{"formula": "NaBa3Gd3Si6O20", "sg": "Ama2", "xc": "r²SCAN", "cell volume per atom [Å³ per atom]": 14.8}
{"formula": "Zn2Cr3O8", "sg": "P63mc, #186", "xc": "r2SCAN+U", "cell volume per atom [Å³ per atom]": 10.4}
{"formula": "Mg2TcGa3", "sg": "R-3m, #166", "xc": "r²SCAN", "cell volume per atom [Å³ per atom]": 16.7}
{"formula": "BaCaMgMoO6", "sg": "F-43m, #216", "xc": "r2SCANh", "cell volume per atom [Å³ per atom]": 12.4}
{"formula": "PtGeTe", "sg": "Pmn21, #31", "xc": "r²SCAN", "cell volume per atom [Å³ per atom]": 21.6}
{"formula": "Mo3WSe12", "sg": "R-3, #148", "xc": "r²SCAN", "cell volume per atom [Å³ per atom]": 22.0}
{"formula": "GaRuO4", "sg": "I-4m2, #119", "xc": "r²SCAN", "cell volume per atom [Å³ per atom]": 11.6}
{"formula": "SiSe (silicon monoselenide)", "sg": "Cmc21, #36", "xc": "r2SCAN+rVV10", "cell volume per atom [Å³ per atom]": 24.4}
{"formula": "W7Co6", "sg": "R-3m, #166", "case": "+1.2% biaxial strain in the (10-10) plane", "xc": "EAM (force field)", "cell volume per atom [Å³ per atom]": 14.4}
{"formula": "PdCu5Zn4", "sg": "C2/m, #12", "xc": "r²SCAN", "cell volume per atom [Å³ per atom]": 12.6}
{"formula": "MgSbO2Cl", "sg": "P21/m", "xc": "r2SCAN+rVV10", "cell volume per atom [Å³ per atom]": 16.0}
{"formula": "CBr4N2S3", "sg": "Pna21, #33", "case": "at 3 GPa", "xc": "r2SCAN+D4", "cell volume per atom [Å³ per atom]": 20.6}
{"formula": "ZnPH", "sg": "Cc", "xc": "r²SCAN", "cell volume per atom [Å³ per atom]": 16.6}
{"formula": "MgPt2Al", "sg": "I4/mmm", "xc": "PET-OMat-S (machine-learned potential)", "cell volume per atom [Å³ per atom]": 15.1}
{"formula": "BiScO3", "sg": "R3c", "xc": "r²SCAN", "cell volume per atom [Å³ per atom]": 13.8, "experiment": "BiScO3 (C2): volume 13.73 Å³/atom (diffraction)"}
{"formula": "Cs2CdGeTe4", "sg": "I-42m, #121", "xc": "r2SCAN+rVV10", "cell volume per atom [Å³ per atom]": 37.8}